Ba2SnI6 (P-3)
functional: HSE06
computed band gap: 2.80 eV

hexagonal HgOs₃O₉ (No. 191)
functional: r2SCAN
magnetic moment: 0.00 μB per atom

monoclinic cadmium tetraphosphide (No. 14)
functional: HSE06
computed least direct gap: 1.21 eV
lab value: band gap 0.91 eV

ScInAlN3 (P3m1)
functional: SevenNet-0 (machine-learned potential)
bulk modulus: 177 GPa